Simulation summary

compound; space group; system; method; remark; result; expt.
FePd9Cu2; P4/mmm; -; DFT-r2SCAN; -; "mean Bader charge on iron atoms 0.87 e; mean Bader charge on palladium atoms -0.16 e; mean Bader charge on copper atoms 0.30 e"; -
La2Ag3In; Fmmm; -; DFT-r2SCAN; -; "reflectivity at 450 nm 47 %; reflectivity at 550 nm 60 %; reflectivity at 633 nm 66 %; reflectivity at 650 nm 65 %"; -
NaTlSe; Pnma; -; r²SCAN+rVV10; -; "Se-site Vzz -9.70 ×10²¹ V/m²; η of the EFG at Se 0.86"; -
plumbous oxide; Aem2; -; r²SCAN+rVV10; -; atomic volume 18.7 A^3/atom; PbO (P4/nmm): volume 19.64 Å³/atom (2 K, diffraction)
NbTa4; I4/mmm; -; PBEsol+DMFT; -; theoretical E_gap 0.00 eV; -
ZnAlGaSe2STe; P1; -; optB88-vdW; -; hole eff. mass (directional harmonic avg.) 0.313 m_e; -
beta-trigermanium tetranitride; P63/m; [1-100]–[11-20] shear strain: +3.6%; DFT-HSE06; -; conduction-band effective mass 0.27 m_e; -
Ti6ON; P-31c; -; DFT-r2SCAN; -; enthalpy of formation -1.30 eV per atom; -
Hf3Mn2Fe; P4/mmm; (101) slab, film thickness 11.8 Å; WC; -; work function 2.80 eV; -
ordered Cd0.25Zn0.75Te; P-43m; p-type carriers; r²SCAN+SOC; -; "Seebeck coefficient α for a doping density of 1e+18/cm³ at 600 K 560 μV/K; Seebeck coefficient α for a doping density of 1e+19/cm³ at 600 K 363 μV/K; Seebeck coefficient α for a doping density of 1e+20/cm³ at 600 K 178 μV/K; Seebeck coefficient α for a doping density of 1e+21/cm³ at 600 K 61 μV/K"; -
ScRhZnCd3; R3m; -; DFT-r2SCAN; doubtful: the cell and its end members may not have kept one structure; ΔE_mix vs. F-43m ScRhZn4 and F-43m ScRhCd4 35.50 meV atom⁻¹; -
C6H4BrNO3; P21/c; pressurized to 3 GPa; r²SCAN+D3(BJ); -; theoretical Eg^dir 1.458 eV; -
amorphous Hf0.63Al0.23Zr0.14O1.89; -; -; r²SCAN+rVV10; a learned potential made the glass; "ρ 7.734 g/cm3; Young's modulus of elasticity 148.798 GPa; mean coordination of the cations 6.000; mean bond length 2.056 Å; energy of formation -3.608 eV per atom"; -
Mo4SiC2P; P-6m2; -; PET-OMat-S (machine-learned potential); -; atomic volume 12.7 A^3/atom; -
AuGa; Pnma; -; DFT-r2SCAN; -; "average on-site force constant of Au 91 N/m; average on-site force constant of Ga 90 N/m"; -
ordered InAs0.75P0.25; P-43m; -; r²SCAN+rVV10 and r²SCAN; -; "max. longitudinal piezo coefficient e 0.07 C/m²; maximum longitudinal piezoelectric coefficient d33* 0.8 pC/N; maximum piezoelectric strain constant in shear 1.4 pC/N; hydrostatic charge coefficient dh (absolute value) 0.0 pC/N; maximum longitudinal piezoelectric voltage coefficient g33* 6.2 mV m/N; largest squared thickness coupling factor 0.0 %"; -
Ca4Pd; Ibam; -; DFT-r2SCAN; -; bulk resistivity times mean free path along the axis where the product is largest 29.5 ×10⁻¹⁶ Ω m²; -
K3La2AcSe6; C2/m; -; r²SCAN+rVV10 shifted to the HSE06 gap; -; "static refractive index n(0) 2.22; high-frequency dielectric constant ε∞ 4.93; refractive index at a wavelength of 589 nm 2.35; optical anisotropy Δn in the long-wavelength limit 0.121; Δn(589 nm) 0.157; Abbe number (νd) 12"; -
CaCuSi; Imm2; -; DFT-r2SCAN; -; "intraband plasma frequency 3.34 eV; Fermi velocity vF (rms) 4.92 ×10⁵ m/s; figure of merit ρ0λ 23.4 ×10⁻¹⁶ Ω m²; smallest principal plasma frequency 2.42 eV; maximum plasma energy ħω_p 4.39 eV; electrical resistivity times electron mean free path (ρ·λ) for transport along the best axis 13.3 ×10⁻¹⁶ Ω m²"; -
EuNi2P4; Fddd; -; DFT-r2SCAN; -; "nearest-neighbour Ni–P distance 2.19 Å; nearest-neighbour Eu–P distance 3.08 Å"; -
C2H8NO3P; P212121; -; r²SCAN+rVV10; -; "B/G ratio 2.18; P-wave velocity VP 4.61 km s⁻¹; transverse speed of sound 2.46 km s⁻¹; Debye-averaged speed of sound 2.75 km s⁻¹; Debye temperature 402 K; glass limit of κ_lat 1.3 W/(m K)"; -
Y3Cu2In3; P-62m; -; DFT-r2SCAN; -; "mean Bader atomic volume of yttrium 16.7 Å³; mean Bader atomic volume of copper 22.1 Å³; mean Bader atomic volume of indium 29.6 Å³"; -
Mg3Ag7Zn2; I4/mmm; -; DFT-r2SCAN; -; enthalpy of formation -0.12 eV per atom; -
BaLaIr4Ge4; P4/mmm; -; DFT-r2SCAN; -; "mean Bader charge on barium atoms 1.28 e; mean Bader charge on lanthanum atoms 1.63 e; mean Bader charge on iridium atoms -0.82 e; mean Bader charge on germanium atoms 0.09 e"; -
Zr3RhAu2Al3; P-62m; -; DFT-r2SCAN; -; "intraband plasma frequency 2.77 eV; Fermi velocity vF (rms) 3.60 ×10⁵ m/s; figure of merit ρ0λ 25.2 ×10⁻¹⁶ Ω m²; smallest principal plasma frequency 2.05 eV; maximum plasma energy ħω_p 3.82 eV; electrical resistivity times electron mean free path (ρ·λ) for transport along the best axis 12.4 ×10⁻¹⁶ Ω m²"; -
Ag2CaSnCl6; R3; -; DD-RSH-CAM; -; theoretical Eg^dir 5.596 eV; -
P63/mmc Zr(10-11) on C2/c Y2SiO5(11-1); -; -; r²SCAN+rVV10; this method failed a lab check: work of separation; interface separation energy 1.64 J/m^2; -
TbRu2Ge2; I4/mmm; (103) slab, Ru-terminated, with Ge beneath; DFT-r2SCAN; -; work function 4.26 eV; -
AgRuGa; Pmmm; -; DFT-PBEsol; -; softest optical mode frequency at q = 0 (negative if unstable) 46.13 cm⁻¹; -
SrGaAsO; P63mc; (21-30) slab; DFT-r2SCAN; -; surface energy per unit area 0.75 J/m^2; -
Zr2TiS6; C2/m; -; r²SCAN+rVV10; -; "B/G ratio 1.46; P-wave velocity VP 4.53 km s⁻¹; transverse speed of sound 2.71 km s⁻¹; Debye-averaged speed of sound 3.00 km s⁻¹; Debye temperature 320 K; glass limit of κ_lat 0.71 W/(m K)"; -
Na2CuO2; Immm; -; DFT-r2SCAN; -; theoretical E_gap 1.27 eV; -